| Compound | Space group | Case | Functional | Result | experiment |
|---|---|---|---|---|---|
| In4N2PAs | I-4, tetragonal | +3% biaxial (001) strain at constant perpendicular cell length | PET-OMAD-S (machine-learned potential) | lowest Γ-point phonon frequency excluding acoustic modes (imaginary reported as negative) 77.71 1/cm | - |
| rock-salt RbF | Fm-3m | - | RPBE | atomic volume 26.0 A^3/atom | volume = 22.43 Å³/atom (diffraction) |
| Bi3AsTe3 | P2_1/m, monoclinic | - | r2SCAN+rVV10 | bulk modulus B_0 29 GPa | - |
| C40 tantalum digermanide | - | - | DFT (PBEsol) | lowest Γ-point phonon frequency excluding acoustic modes (imaginary reported as negative) 71.39 1/cm | - |
| Heusler Co2FeIn | - | - | v2-sregTM | magnetic moment 1.28 μB per atom | - |
| CaMgAu | P4/nmm, tetragonal | - | DFT (r2SCAN) | L* (CIELAB colour) 87; CIELAB a* -1; CIE b* 0.00; chroma C* 1 | - |
| Ga3AlO3 | C2/m | - | DFT (r2SCAN) | D_calc 5.29 g cm⁻³; decomposition energy (negative if stable) 80 meV atom⁻¹; cohesive energy (E_coh) 4.81 eV/atom; Fermi-level density of states 0.10 per eV per atom | - |
| FeCoNi5 | Imm2, orthorhombic | - | EAM (force field) | lowest Γ-point phonon frequency excluding acoustic modes (imaginary reported as negative) 71.46 1/cm | - |
| Ca2InRhO6 | P2_1/c, monoclinic | - | DFT (r2SCAN) | elastic stiffness C44 76.9 GPa; elastic stiffness C55 59.2 GPa; elastic stiffness C66 76.0 GPa; elastic stiffness C15 -6.1 GPa; elastic stiffness C25 5.4 GPa; elastic stiffness C35 -3.4 GPa | - |
| C9H10ClN3O | P-1, triclinic | - | r2SCAN+rVV10 | convex hull distance ΔE_hull 235 meV atom⁻¹; cohesive energy (E_coh) 4.81 eV/atom; D_calc 1.61 g cm⁻³ | - |
| YSb3O9 | Cmcm, orthorhombic | - | DFT (r2SCAN) | electron Fröhlich coupling constant 1.77; electron polaron stabilization energy 110 meV; electron effective mass including polaronic renormalisation 0.52 m_e; Fröhlich polaron coupling constant for holes 4.90; polaron binding energy for holes 319 meV; mean longitudinal optical phonon energy 61 meV | - |
| vertical WSi2N4/PtSSe heterostructure of monolayers | - | - | HSE06 with r2SCAN's spin-orbit shift | calculated band gap E_g of the bottom layer 2.11 eV; calculated band gap E_g of the top layer 2.73 eV | - |